At the r2SCAN+U+rVV10 level, CoC8O4F4·4H2O [P-1] shows a number of electrons in occupied 2p states per O atom of 4.9, an O 2p-band center vs. VBM (occupied states) of -4.07 eV, a number of electrons in occupied 2p states per F atom of 5.2 and a F 2p-band center vs. VBM (occupied states) of -6.21 eV. At the r2SCAN+SOC level, electrons in CuGa5S8 [P-42m] shows a thermopower at 300 K for a doping level of 1e+18 cm⁻³ of -312 μV/K, a thermopower at 300 K for a doping level of 1e+19 cm⁻³ of -136 μV/K and a thermopower at 300 K for a doping level of 1e+20 cm⁻³ of -66 μV/K. According to PET-MAD-S 1.6+D3(BJ) (machine-learned potential), In2AsPSe8 [P1] has a ΔHf of -0.30 eV per atom. Measurements on Li2ZrO3 (C2/c) find a smallest direct gap of 5.5 eV (powder, UV-vis diffuse reflectance). According to HSE06, Li2ZrO3 [Cmmm] has a calculated bandgap of 5.16 eV. At the r2SCAN+rVV10 level, ZnIrCl6 [C2] shows a zinc 3d density of states at the Fermi energy per eV per zinc atom of 0.021, an iridium 5d density of states at the Fermi energy per eV per iridium atom of 2.43 and a chlorine 3p density of states at the Fermi energy per eV per chlorine atom of 0.37. According to HSE06+SOC, holes in CdTe [P6_422] has a thermopower at 900 K for a doping level of 1e+18 cm⁻³ of 543 μV/K, a thermopower at 900 K for a doping level of 1e+19 cm⁻³ of 402 μV/K, a thermopower at 900 K for a doping level of 1e+20 cm⁻³ of 209 μV/K and a thermopower at 900 K for a doping level of 1e+21 cm⁻³ of 67 μV/K. According to r²SCAN, PdPt2Zn3 [P4/mmm] has a N(EF) including spin-orbit coupling of 0.20 per eV per atom. According to r²SCAN, Li2InRhO4 [P2/m] has a hull distance of 24 meV/atom, an atomization energy per atom of 4.46 eV per atom and a ρ of 6.08 g/cc.